Experimental results

- H2O (ice IX, P41212, Z = 12, 110 K, data reduced to 1 atm): unit cell volume (measured) 309 Å³
- FeS (mackinawite, P4/nmm, Z = 2, natural mineral, minor Ni): unit cell volume (measured) 68 Å³
- NiAs (B8, P63/mmc, Z = 2): unit cell volume (measured) 57 Å³
- FeAl2O4 (spinel, Fd-3m, Z = 8): unit cell volume (measured) 541 Å³
- Fe5PB2 (tetragonal Cr5B3-type, I4/mcm, 32 atoms per cell, diffraction): unit cell volume (measured) 310 Å³
- Ba2SrUO6 (cubic ordered perovskite, Fm-3m, Z = 4, cubic or slightly distorted cubic): unit cell volume (measured) 691 Å³
- Rb3Sb (Na3As type, P63/mmc, Z = 2): unit cell volume (measured) 382 Å³
- SrO (rock-salt, Fm-3m, Z = 4): unit cell volume (measured) 135 Å³
- SiO2 (stishovite, P42/mnm, Z = 2, 298 K): unit cell volume (measured) 46 Å³
- SnP (GeP type, tetragonal, I4mm, 4 atoms per cell, high-pressure phase quenched to ambient, powder X-ray diffraction): unit cell volume (measured) 88 Å³
- SnH7C3SNO (Pbca, Z = 8, 150 K, diffraction): unit cell volume (measured) 1400 Å³
- RhGe4 (hexagonal, P3121, 15 atoms per cell, synthesised at 2.5 GPa): unit cell volume (measured) 259 Å³